Simulation summary

With PET-OMAD-S (machine-learned potential), we obtain for CsCl-type IrAl a mean linear thermal expansion coefficient at 300 K of 8.413 10⁻⁶/K, a mean Grüneisen parameter at 300 K of 2.066, a heat capacity at constant pressure at 300 K of 45.30 J/(mol K) and an entropy at 298.15 K of 54.54 J/(mol K). Calculations on β-cristobalite SiO<sub>2</sub> in I-42d with DFT (PBEsol) (remark: doubtful: the k-mesh, or the interpolation on it, may be too coarse) yield a mean linear thermal expansion coefficient at 300 K of 12.08 10⁻⁶/K, a thermal expansion coefficient across the c axis at 300 K of 18.61 10⁻⁶/K, a thermal expansion coefficient along the c axis at 300 K of -0.964 10⁻⁶/K, a mean Grüneisen parameter at 300 K of 0.458, a heat capacity at constant pressure at 300 K of 45.48 J/(mol K) and an entropy at 298.15 K of 42.90 J/(mol K). Experimentally, SiO2 (P3121) has a heat capacity of 44.4 J/(mol K) (298.15 K, evaluated compilation). Experimentally, SiO2 (P3221) has a linear thermal expansion coefficient of 7.5 10⁻⁶/K (along c, 298.15 K, fit to critically evaluated published measurements). Experimentally, SiO2 (amorphous) has a linear thermal expansion coefficient of 0.5 10⁻⁶/K (298 K). Experimentally, SiO2 (quartz, P3121) has a Grüneisen parameter of 0.71 (298 K). Experimentally, SiO2 (α-quartz, P3121) has a linear thermal expansion coefficient of 13.7 10⁻⁶/K (single crystal, in the basal plane, 283 K) and a standard entropy of 41.5 J/(mol K) (298.15 K). Calculations on rock-salt NaF in Fm-3m with DFT (PBEsol) yield a mean linear thermal expansion coefficient at 300 K of 32.05 10⁻⁶/K, a mean Grüneisen parameter at 300 K of 1.566, a heat capacity at constant pressure at 300 K of 47.30 J/(mol K) and an entropy at 298.15 K of 51.64 J/(mol K). Experimentally, it has a linear thermal expansion coefficient of 31.7 10⁻⁶/K (300 K), a Grüneisen parameter of 1.5 (NaCl structure, high-temperature limit), a heat capacity of 46.8 J/(mol K) (298 K) and a standard entropy of 12.3 cal/(mol K) (298 K). With DFT (PBEsol), we obtain for ZnTe in F-43m a mean linear thermal expansion coefficient at 300 K of 8.212 10⁻⁶/K, a mean Grüneisen parameter at 300 K of 0.875, a heat capacity at constant pressure at 300 K of 48.38 J/(mol K) and an entropy at 298.15 K of 81.76 J/(mol K). Experiment gives it a linear thermal expansion coefficient of 8.2 10⁻⁶/K (300 K), a Grüneisen parameter of 0.07 (zincblende, low-temperature limit, from thermal expansion), a heat capacity of 49.78 J/(mol K) (300 K, handbook value) and a standard entropy of 81.94 J/(mol K) (298.15 K, adiabatic calorimetry). With PET-OMAD-S (machine-learned potential), we obtain for B1 LiCl a mean linear thermal expansion coefficient at 300 K of 46.30 10⁻⁶/K, a mean Grüneisen parameter at 300 K of 2.059, a heat capacity at constant pressure at 300 K of 49.90 J/(mol K) and an entropy at 298.15 K of 58.22 J/(mol K). When it is measured, the linear thermal expansion coefficient is 43.7 10⁻⁶/K (295 K, compiled room-temperature measurements), the Grüneisen parameter is 1.639 (rock salt, 300 K, from measured expansion, bulk modulus and Cp, ultrasonic pulse), the heat capacity is 48 J/(mol K) (298.15 K, evaluated compilation) and the standard entropy is 59.3 J/(mol K) (cubic, 298 K). With DFT (PBEsol), we obtain for CuAgIn<sub>2</sub>Te<sub>4</sub> in I-4 a mean linear thermal expansion coefficient at 300 K of 6.786 10⁻⁶/K, a mean Grüneisen parameter at 300 K of 0.750, a heat capacity at constant pressure at 300 K of 194.88 J/(mol K) and an entropy at 298.15 K of 362.88 J/(mol K). With DFT (PBEsol), we obtain for CaGaGeH in P3m1 a mean linear thermal expansion coefficient at 300 K of 15.80 10⁻⁶/K, a mean Grüneisen parameter at 300 K of 1.287, a heat capacity at constant pressure at 300 K of 79.08 J/(mol K) and an entropy at 298.15 K of 107.76 J/(mol K). With PET-OMAD-S (machine-learned potential), we obtain for A15 Mo<sub>3</sub>Si a mean linear thermal expansion coefficient at 300 K of 5.594 10⁻⁶/K, a mean Grüneisen parameter at 300 K of 1.611, a heat capacity at constant pressure at 300 K of 89.96 J/(mol K) and an entropy at 298.15 K of 98.16 J/(mol K). Experimentally, it has a linear thermal expansion coefficient of 7.11 10⁻⁶/K (cubic), a heat capacity of 22.33 cal/(mol K) (293 K) and a standard entropy of 106.3 J/(mol K) (single crystal, 298 K). Calculations on zinc-blende GaP in F-43m (at 4 GPa) with DFT (PBEsol) yield a mean linear thermal expansion coefficient at 300 K of 3.402 10⁻⁶/K, a heat capacity at constant pressure at 300 K of 43.10 J/(mol K) and an entropy at 298.15 K of 51.40 J/(mol K). Experimentally, GaP (F-43m) at ambient pressure has a heat capacity of 43.2 J/(mol K) (300 K). Experimentally, GaP (zincblende, F-43m) at ambient pressure has a linear thermal expansion coefficient of 5.3 10⁻⁶/K (300 K) and a standard entropy of 51.4 J/(mol K) (298.15 K). Calculations on Mg6BiAs3 in Cm with DFT (PBEsol) yield a mean linear thermal expansion coefficient at 300 K of 14.42 10⁻⁶/K, a mean Grüneisen parameter at 300 K of 1.189, a heat capacity at constant pressure at 300 K of 237.5 J/(mol K) and an entropy at 298.15 K of 348.4 J/(mol K). Calculations on HfSn<sub>3</sub>O<sub>8</sub> in Immm with DFT (PBEsol) yield a mean linear thermal expansion coefficient at 300 K of 3.167 10⁻⁶/K, a mean Grüneisen parameter at 300 K of 0.727, a heat capacity at constant pressure at 300 K of 228.2 J/(mol K) and an entropy at 298.15 K of 227.0 J/(mol K). Calculations on Y<sub>2</sub>BiAs in P4/mmm with PET-OMAD-S (machine-learned potential) yield a mean linear thermal expansion coefficient at 300 K of 14.78 10⁻⁶/K, a mean Grüneisen parameter at 300 K of 1.925, a heat capacity at constant pressure at 300 K of 99.04 J/(mol K) and an entropy at 298.15 K of 159.64 J/(mol K). With PET-OMAD-S (machine-learned potential), we obtain for KF in Fm-3m a mean linear thermal expansion coefficient at 300 K of 38.06 10⁻⁶/K, a mean Grüneisen parameter at 300 K of 1.708, a heat capacity at constant pressure at 300 K of 50.16 J/(mol K) and an entropy at 298.15 K of 68.22 J/(mol K). In the lab, KF (Fm-3m) shows a linear thermal expansion coefficient of 31.4 10⁻⁶/K (cubic), a Grüneisen parameter of 1.48 (expansion), a heat capacity of 49 J/(mol K) (300 K) and a standard entropy of 66.5 J/(mol K) (NaCl type, 298 K). With DFT (PBEsol), we obtain for K4SeS in P4/mmm a mean linear thermal expansion coefficient at 300 K of 26.41 10⁻⁶/K, a mean Grüneisen parameter at 300 K of 1.311, a heat capacity at constant pressure at 300 K of 150.06 J/(mol K) and an entropy at 298.15 K of 249.72 J/(mol K). With DFT (PBEsol), we obtain for cubic GaN a mean linear thermal expansion coefficient at 300 K of 3.879 10⁻⁶/K, a mean Grüneisen parameter at 300 K of 0.846, a heat capacity at constant pressure at 300 K of 35.58 J/(mol K) and an entropy at 298.15 K of 32.78 J/(mol K). When GaN (2H, P63mc) is measured, the linear thermal expansion coefficient is 5.6 10⁻⁶/K. When GaN (P63mc) is measured, the standard entropy is 36.4 J/(mol K) (at 298 K, by low-temperature heat-capacity calorimetry). When GaN (wurtzite, P63mc) is measured, the heat capacity is 35.3 J/(mol K) (300 K). With DFT (PBEsol), we obtain for B3 BeS a mean linear thermal expansion coefficient at 300 K of 5.773 10⁻⁶/K, a mean Grüneisen parameter at 300 K of 0.795, a heat capacity at constant pressure at 300 K of 36.18 J/(mol K) and an entropy at 298.15 K of 30.26 J/(mol K). As measured, it has a heat capacity of 34 J/(mol K) (298 K) and a standard entropy of 8.4 cal/(mol K) (298 K). With DFT (PBEsol), we obtain for cubic TaC a mean linear thermal expansion coefficient at 300 K of 5.333 10⁻⁶/K, a mean Grüneisen parameter at 300 K of 1.978, a heat capacity at constant pressure at 300 K of 37.30 J/(mol K) and an entropy at 298.15 K of 41.46 J/(mol K). When TaC (Fm-3m) is measured, the linear thermal expansion coefficient is 6.3 10⁻⁶/K (B1 (NaCl), MC_x), the heat capacity is 36.6 J/(mol K) (cubic) and the standard entropy is 10.11 cal/(mol K) (298 K). Calculations on NaCl-type MgSe with DFT (PBE) yield a mean linear thermal expansion coefficient at 300 K of 18.51 10⁻⁶/K, a mean Grüneisen parameter at 300 K of 1.801, a heat capacity at constant pressure at 300 K of 48.70 J/(mol K) and an entropy at 298.15 K of 68.14 J/(mol K). Experimentally, it has a heat capacity of 47.98 J/(mol K) (rock salt, 298 K) and a standard entropy of 62.76 J/(mol K) (rock salt, 298 K). With PET-OMAD-S (machine-learned potential), we obtain for rock-salt CsCl in Fm-3m a mean linear thermal expansion coefficient at 300 K of 43.96 10⁻⁶/K, a mean Grüneisen parameter at 300 K of 1.883, a heat capacity at constant pressure at 300 K of 52.90 J/(mol K) and an entropy at 298.15 K of 105.60 J/(mol K). In the lab, CsCl (CsCl type, Pm-3m) shows a linear thermal expansion coefficient of 53 10⁻⁶/K (313 K) and a Grüneisen parameter of 2.03 (298 K). In the lab, CsCl (Pm-3m) shows a heat capacity of 52 J/(mol K) (298 K) and a standard entropy of 101.17 J/(mol K) (298 K). With DFT (PBEsol), we obtain for beta-LiPb in Pm-3m a mean linear thermal expansion coefficient at 300 K of 26.69 10⁻⁶/K, a mean Grüneisen parameter at 300 K of 1.594, a heat capacity at constant pressure at 300 K of 49.14 J/(mol K) and an entropy at 298.15 K of 82.74 J/(mol K). With PET-OMAD-S (machine-learned potential), we obtain for Mg4Te3Se in Cm a mean linear thermal expansion coefficient at 300 K of 5.865 10⁻⁶/K, a mean Grüneisen parameter at 300 K of 0.522, a heat capacity at constant pressure at 300 K of 187.84 J/(mol K) and an entropy at 298.15 K of 305.68 J/(mol K). Calculations on hcp Na with DFT (PBEsol) (remark: doubtful) yield a mean linear thermal expansion coefficient at 300 K of 50.68 10⁻⁶/K, a thermal expansion coefficient along the c axis at 300 K of 56.92 10⁻⁶/K, a mean Grüneisen parameter at 300 K of 1.120 and a heat capacity at constant pressure at 300 K of 26.11 J/(mol K). In the lab, Na (Im-3m) shows a linear thermal expansion coefficient of 71 10⁻⁶/K (298 K, CRC Handbook value) and a Grüneisen parameter of 1.25 (298 K, from thermal expansion data). In the lab, Na (bcc, Im-3m) shows a linear thermal expansion coefficient of 72 10⁻⁶/K (298 K). In the lab, Na (phase not stated) shows a heat capacity of 28.2 J/(mol K) (mean value used from 25 C to melting point). With PET-OMAD-S (machine-learned potential), we obtain for bcc Mo (at 7.5 GPa) a mean linear thermal expansion coefficient at 300 K of 4.974 10⁻⁶/K, a mean Grüneisen parameter at 300 K of 1.674, a heat capacity at constant pressure at 300 K of 23.26 J/(mol K) and an entropy at 298.15 K of 27.93 J/(mol K). Measurements on Mo (Im-3m) at ambient pressure find a linear thermal expansion coefficient of 4.9 10⁻⁶/K (fiber), a Grüneisen parameter of 1.57 (293 K, from expansion) and a standard entropy of 6.83 cal/(mol K) (298 K, low-temperature calorimetry). Measurements on Mo (bcc, Im-3m) at ambient pressure find a heat capacity of 24 J/(mol K) (293 K). With DFT (PBEsol), we obtain for B2 CoAl in Pm-3m a mean linear thermal expansion coefficient at 300 K of 9.143 10⁻⁶/K, a mean Grüneisen parameter at 300 K of 1.672, a heat capacity at constant pressure at 300 K of 43.86 J/(mol K) and an entropy at 298.15 K of 42.08 J/(mol K). In experiments on CoAl (Pm-3m), the standard entropy is 54.4 J/(mol K) (cubic, 298 K). Calculations on hexagonal HfB<sub>2</sub> with PET-OMAD-S (machine-learned potential) yield a mean linear thermal expansion coefficient at 300 K of 4.845 10⁻⁶/K, a mean Grüneisen parameter at 300 K of 1.143, a heat capacity at constant pressure at 300 K of 50.58 J/(mol K) and an entropy at 298.15 K of 45.66 J/(mol K). Measurements on it find a linear thermal expansion coefficient of 6.3 10⁻⁶/K (hexagonal), a heat capacity of 49.45 J/(mol K) (AlB2 type) and a standard entropy of 10.2 cal/(mol K) (298 K). Calculations on Au<sub>2</sub>Al<sub>3</sub>Ga in Pn-3m with PET-OMAD-S (machine-learned potential) yield a mean linear thermal expansion coefficient at 300 K of 12.13 10⁻⁶/K, a mean Grüneisen parameter at 300 K of 1.668, a heat capacity at constant pressure at 300 K of 141.96 J/(mol K) and an entropy at 298.15 K of 199.26 J/(mol K). Calculations on rock-salt ZnO in Fm-3m (at 6 GPa) with PET-OMAD-S (machine-learned potential) yield a mean linear thermal expansion coefficient at 300 K of 11.14 10⁻⁶/K, a mean Grüneisen parameter at 300 K of 1.944, a heat capacity at constant pressure at 300 K of 43.34 J/(mol K) and an entropy at 298.15 K of 45.76 J/(mol K). In experiments on ZnO (Fm-3m), the linear thermal expansion coefficient is 15.9 10⁻⁶/K (nanostructure, 298 K, X-ray powder diffraction). In experiments on ZnO (P63mc) at ambient pressure, the Grüneisen parameter is 0.81 and the standard entropy is 43.64 J/(mol K) (single crystal, 298.15 K, calorimetry). In experiments on ZnO (hexagonal, P63mc) at ambient pressure, the heat capacity is 40.2 J/(mol K) (single crystal). Calculations on Na4H3Cl in Pm-3m with DFT (PBEsol) (remark: doubtful) yield a mean linear thermal expansion coefficient at 300 K of 50.43 10⁻⁶/K, a mean Grüneisen parameter at 300 K of 1.890, a heat capacity at constant pressure at 300 K of 174.96 J/(mol K) and an entropy at 298.15 K of 220.32 J/(mol K). Calculations on LaSn2Pb in P4/mmm with PET-OMAD-S (machine-learned potential) yield a mean linear thermal expansion coefficient at 300 K of 14.53 10⁻⁶/K, a mean Grüneisen parameter at 300 K of 1.566, a heat capacity at constant pressure at 300 K of 100.56 J/(mol K) and an entropy at 298.15 K of 207.12 J/(mol K). Calculations on rock-salt ZrB with DFT (PBEsol) yield a mean linear thermal expansion coefficient at 300 K of 5.673 10⁻⁶/K, a mean Grüneisen parameter at 300 K of 1.214, a heat capacity at constant pressure at 300 K of 41.50 J/(mol K) and an entropy at 298.15 K of 41.20 J/(mol K). Calculations on CsCl-type YCu with PET-OMAD-S (machine-learned potential) yield a mean linear thermal expansion coefficient at 300 K of 14.16 10⁻⁶/K, a mean Grüneisen parameter at 300 K of 1.528, a heat capacity at constant pressure at 300 K of 49.58 J/(mol K) and an entropy at 298.15 K of 85.12 J/(mol K). With DFT (PBEsol), we obtain for Ga3BP4 in P-43m a mean linear thermal expansion coefficient at 300 K of 4.854 10⁻⁶/K, a mean Grüneisen parameter at 300 K of 0.752, a heat capacity at constant pressure at 300 K of 165.04 J/(mol K), an entropy at 298.15 K of 178.40 J/(mol K) and a birefringence (extraordinary less ordinary index) of 0.000.